First-principles data

Calculations on C4H6FeO6 in P2_12_12_1, no. 19 with r²SCAN+U+rVV10 yield a hole effective mass along [010] of 48 m0.
Calculations on W2Cr3Fe in Amm2, no. 38 (with the lattice vectors of W2Cr3Mo) with AM05 yield a net spin moment of 0.38 Bohr magnetons per atom.
With DFT-PBEsol, we obtain for RbK2LaBr6 in R3, no. 146 (biaxial ε∥ = +0.5%, (0001) plane) a softest optical mode frequency at q = 0 (negative if unstable) of 35.25 cm-1, an average high-frequency dielectric constant of 2.725, a long-wavelength index of refraction (isotropic average) of 1.651 and a signed birefringence (nε − nω) of -0.004.
Calculations on Nb3B4 in Immm, no. 71 (T/K = 600) with DFT-r2SCAN yield a median free path ℓ of the phonons that carry heat of 65 nm, a median speed of heat-carrying phonons of 4.2 km/s and a κ-weighted median phonon relaxation time of 15 ps.
With r²SCAN+rVV10 with HSE06 band edges, we obtain for cubic CaF2(111) deposited on rhombohedral RbHoS2(0001) (remark: 4f levels left out) a barrier height for holes going from CaF2 to RbHoS2 of -6.64 eV and a barrier height for electrons going from RbHoS2 to CaF2 of -0.307 eV.
With DFT-r2SCAN, we obtain for TiVMn2 in P4/mmm, no. 123 a real permittivity ε′ at 633 nm of 3.8 and an imaginary part of the dielectric constant at a wavelength of 633 nm of 17.
Calculations on a Se vacancy defect (VSe) in Mg6Se5S in C2/m, no. 12 (on the 4g position, fractional coordinates 0, 0.33, 0) with r²SCAN with HSE06 band edges (remark: further charges may be stable) yield an emission FWHM at 300 K for hole capture in charge state +1 of 0.51 eV.
Calculations on CaCr4C4 in I4/m, no. 87 with DFT-r2SCAN yield a G of 99.1 GPa, a modulus of elasticity in tension of 253 GPa, a lateral contraction ratio ν of 0.28, a mass per unit volume of 5.06 g cm⁻³, an inverse volume compressibility of 188 GPa and a universal anisotropy index (5G_V/GR + KV/KR − 6) of 0.35.
With r²SCAN with HSE06 band edges, we obtain for Sn on the As site (SnAs) in IrSbAs in P2_1/c, no. 14 (at the allowed chemical potentials that minimize its formation energy) a formation energy ΔEf with the Fermi level at the center of the bandgap of 0.43 eV.
Calculations on A15 V3Ga with BLYP yield a lattice parameter a of 4.838 Å. When it is measured, a = 4.817 Å (A15).
With r²SCAN+rVV10, we obtain for BiInS2 in R-3m an electric field gradient (EFG) Vzz at indium nuclei of -1.84 ×10²¹ V/m², an In quadrupolar asymmetry parameter ηQ of 0.00, an In quadrupolar coupling magnitude of 34.4 MHz, an In NQR frequency ν_NQR (highest line) of 5.73 MHz and a S quadrupolar asymmetry parameter ηQ of 0.00.
With r²SCAN shifted to the HSE06 gap, we obtain for Y6BiO12 in R-3, no. 148 a refractive index for 589 nm light polarised normal to the c axis of 2.30 and a refractive index nc at 589 nm of 1.85.
Calculations on Sr2InUO6 in P21/c with DFT-HSE06 yield a maximum absolute local magnetic moment on U (atomic-sphere integration) of 0.88 Bohr magnetons.
With r²SCAN+rVV10, we obtain for C14H16CdN10O8 in P-1, no. 2 an electric field gradient (EFG) Vzz at cadmium nuclei of 6.98 ×10²¹ V/m² and a Cd quadrupolar asymmetry parameter ηQ of 0.83.
With r²SCAN+U, we obtain for Rb5Ce2Cl12 in C2/m, no. 12 a first-neighbor distance r(Ce–Cl) of 2.73 Å and a first-neighbor distance r(Rb–Cl) of 3.18 Å.
Calculations on a CuGa2/β-Ga2O3(100) Schottky contact with DFT-r2SCAN yield an interface energy per unit area of 1.30 J m⁻².
With DFT-r2SCAN, we obtain for Hf3Cu4Ge4 in Immm, no. 71 a Hf 5d orbital occupancy per atom of 3.2, a mean energy of the filled hafnium 5d states measured from the Fermi level of -3.09 eV, a Cu 3d orbital occupancy per atom of 9.7, a mean energy of the filled copper 3d states measured from the Fermi level of -4.23 eV, a Ge 4s orbital occupancy per atom of 1.3 and a mean energy of the filled germanium 4s states measured from the Fermi level of -10.10 eV.
Calculations on Nowotny–Juza LiZnN (at the r2SCAN geometry) with r²SCAN with independent particles and HSE06's gap, where absorption reaches 1 per μm yield a theoretical optical gap E_opt of 1.91 eV. In experiments on it, the band gap is 1.98 eV (photoacoustic spectroscopy).
With DFT-r2SCAN, we obtain for K3LiPtO4 in C2/c, no. 15 a distance to the convex hull of 0.0 meV atom⁻¹, an energy of cohesion of 3.75 eV/atom, a mass per unit volume of 4.37 g cm⁻³ and a formation energy per atom including spin-orbit coupling of -1.406 eV/atom.
With RPA+ on r²SCAN's orbitals, we obtain for Ge hopping between interstitial positions in zincblende ZnS (neutral charge state) (remark: this method missed its lab check) an energy barrier for migration in three dimensions of 0.69 eV.
Calculations on wadsleyite-type Zn2SiO4 with DFT-r2SCAN yield an energy spacing of the two uppermost valence bands of 0.43 eV.
Calculations on O1-NiO2 ([11-20]–[1-100] shear strain: +1.12%) with DFT (LDA) yield a strain energy per atom of 0.513 meV atom⁻¹ and a σ_shear of 1.607 GPa.
Calculations on amorphous Hf69La22Sc9 oxide with r²SCAN+rVV10 (remark: a learned potential made the glass) yield a mass density ρm of 8.361 g cm⁻³, a modulus of elasticity in tension of 123.073 GPa, a ⟨CN_cation⟩ of 6.534, an average bond length d_avg of 2.211 Å and a per-atom formation energy of -3.760 eV/atom.
With DFT-r2SCAN, we obtain for Ca2LaAu2 in P21/m a density of states at the Fermi level with spin-orbit coupling of 0.71 per eV per atom.